With r2SCAN, we obtain for intermetallic Zr4TiNi in P4/mcc an atomic volume of 20.2 Å³ per atom.
Calculations on Ca4Th3PuN8 (calcium thorium plutonium nitride) in R-3m with r2SCAN yield an atomic volume of 16.4 Å³ per atom.
Calculations on Au2GaSb (gold gallium antimonide) in R3m with HSE06 yield an atomic volume of 21.4 Å³ per atom.
Calculations on Ti2Ni3As4 in P63mc with r2SCAN+rVV10 yield an atomic volume of 15.2 Å³ per atom.
Calculations on Na2MoTe4O12 in C2/c with r2SCAN yield an atomic volume of 14.5 Å³ per atom.
Calculations on Na3TiF7 (sodium titanium fluoride) in Cm with r2SCAN yield an atomic volume of 12.7 Å³ per atom.
Calculations on intermetallic ScAg2Al3 in P6/mmm with HSE03 yield an atomic volume of 18.0 Å³ per atom.
Calculations on Zn3CoO4 (zinc cobalt oxide) in Pmn2_1 with r2SCAN+U yield an atomic volume of 11.9 Å³ per atom.
With PBEsol, we obtain for CdPb2ZnO4 in Imm2 (at 5 GPa) an atomic volume of 15.6 Å³ per atom.
Calculations on BaAg4 in Fmmm with r2SCAN yield an atomic volume of 25.0 Å³ per atom.
With PBEsol, we obtain for SrHfPd2 in P4/mmm an atomic volume of 21.1 Å³ per atom.
In the lab, C10H16O5 (P1) shows a volume of 8.60 Å³/atom (200 K, diffraction). With r2SCAN+rVV10, we obtain for C10H16O5 in P1 an atomic volume of 8.0 Å³ per atom.
Experimentally, Cs3Ti2Cl9 (P63/mmc) has a volume of 29.85 Å³/atom (diffraction). Calculations on Cs3Ti2Cl9 (cesium titanium chloride) in P6_3/mmc with r2SCAN+U+rVV10 yield an atomic volume of 28.8 Å³ per atom.
Calculations on ZnInCl3 (zinc indium chloride) in Cc with r2SCAN+rVV10 yield an atomic volume of 27.6 Å³ per atom.
With r2SCAN+rVV10, we obtain for MgInGaS4 (magnesium indium gallium sulfide) in P4_122 an atomic volume of 20.3 Å³ per atom.
With r2SCAN, we obtain for Y3AlSb4 (yttrium aluminum antimonide) in R3m an atomic volume of 38.5 Å³ per atom.
As measured, unstrained TiN (Fm-3m) has a volume of 9.49 Å³/atom (diffraction). Calculations on TiN (titanium nitride) (+2% (111) biaxial strain) with LDA yield an atomic volume of 9.3 Å³ per atom.
When BaTi6O13 (P-1) is measured, the volume is 11.44 Å³/atom (diffraction). Calculations on BaTi6O13 (barium titanium oxide) in P-1 with r2SCAN yield an atomic volume of 11.5 Å³ per atom.
Calculations on intermetallic FeRu2Al3 in Cmmm with r2SCAN yield an atomic volume of 13.2 Å³ per atom.
With r2SCAN, we obtain for MnFe2ZnC (manganese iron zinc carbide) in P4/mmm an atomic volume of 11.6 Å³ per atom.
Calculations on intermetallic VFe2Al5 in I4/mmm with r2SCAN yield an atomic volume of 13.6 Å³ per atom.
Calculations on Sn2SiGe5 in Cm with HSE06 yield an atomic volume of 25.2 Å³ per atom.
Calculations on MgZrSnO4 (magnesium zirconium tin oxide) in P2_1/c with r2SCAN+rVV10 yield an atomic volume of 13.4 Å³ per atom.
Calculations on FrScSe2 (francium scandium selenide) in R-3m with MS0 yield an atomic volume of 30.4 Å³ per atom.